Formula, Space group, Case, Method, Remark, Result, experiment
tetragonal Ga₂Mg₆Ba, "P4/mmm, no. 123", -, r2SCAN, "metallic, and in good metals electrons carry most of the heat", Pugh ratio (K/G) 1.50; longitudinal sound velocity vL 4.84 km s⁻¹; transverse sound velocity 2.87 km s⁻¹; Debye-averaged speed of sound 3.18 km s⁻¹; θD 327 K; minimum lattice thermal conductivity 0.70 W m⁻¹ K⁻¹, -
MnSc3S6, R3, -, r2SCAN, -, principal EFG component Vzz at the Mn site -0.10 ×10²¹ V/m²; asymmetry parameter of the electric field gradient at Mn 0.00; absolute value of the nuclear quadrupole coupling constant of manganese 0.807 MHz; highest NQR transition frequency for Mn 0.242 MHz, -
orthorhombic SrZrO₃(010) grown on tetragonal BaTiO₃(100), -, -, r2SCAN+rVV10 with HSE06 band edges, -, valence band offset Ev(SrZrO₃) − Ev(BaTiO₃) -0.485 eV; conduction band offset Ec(SrZrO₃) − Ec(BaTiO₃) 1.53 eV, -
tetragonal C₂₄H₂₀BNa (sodium tetraphenylborate), "I4̄2m, no. 121", "(110)-oriented surface, H-terminated, with C beneath", r2SCAN+rVV10, -, specific surface energy 0.1 J/m², -
monoclinic Nb₂PtSe₆, "C2/m, no. 12", "two-dimensional structure, 2-layer slab", r2SCAN+D3(BJ), -, energy of cleavage 0.5 J/m², -
orthorhombic SnMg₂S₄, "Pnma, no. 62", -, r2SCAN, without LO-TO splitting, ω_max(Γ) 398 cm⁻¹, highest zone-centre phonon = 400 cm⁻¹ (Raman)
orthorhombic PbCsPS₄(110) slab, "Pnma, no. 62", -, r2SCAN+rVV10, -, specific surface energy 0.3 J/m², -
tetragonal CuIr₄Y₂P₃, "P4̄m2, no. 115", -, r2SCAN, -, principal EFG component Vzz at the Y site 2.40 ×10²¹ V/m²; asymmetry parameter of the electric field gradient at Y 0.76; principal EFG component Vzz at the Cu site -1.01 ×10²¹ V/m²; asymmetry parameter of the electric field gradient at Cu 0.00; absolute value of the nuclear quadrupole coupling constant of copper 5.39 MHz; highest NQR transition frequency for Cu 2.69 MHz, -
tetragonal LiNaS, "P4/nmm, no. 129", -, PBEsol, -, CBM effective mass 0.31 m_e, -
monoclinic NiSnP₂O₈, "P2₁/m, no. 11", T/K = 300, r2SCAN+U, -, third- to second-order force ratio F3/F2 in percent at classical thermal displacements 12; 4ph percentage of the scattering rate of heat-carrying modes 5; tunnelling contribution as a percentage of thermal conductivity 3, -
trigonal SbAsSe₃, "P3₁, no. 144", -, r2SCAN+rVV10, -, computed band gap Eg of an isolated single layer 2.48 eV, -
monoclinic Cd₃Te₂Se, "Cc, no. 9", "missing tellurium atom (VTe), 4a (0.38, 0.25, 0.64), allowed μi giving the lowest defect ΔHf", r2SCAN+rVV10 with HSE06 band edges, further charges may be stable, E_form (EF at midgap) 1.56 eV, -